Q: What does rev-vdW-DF2 give for orthorhombic TaW3Se8 (tantalum tungsten selenide) in Pmm2?
A: The volume is 20.9 Å³ per atom.

Task: estimate the GW (G0W0 from r2SCAN) result for trigonal MoSeS in P-3m1.
Answer: computed band gap 1.18 eV
As measured, MoSeS (P3m1) has an optical gap of 1.78 eV (film, 1 layer, 0 K, photoluminescence of the neutral exciton).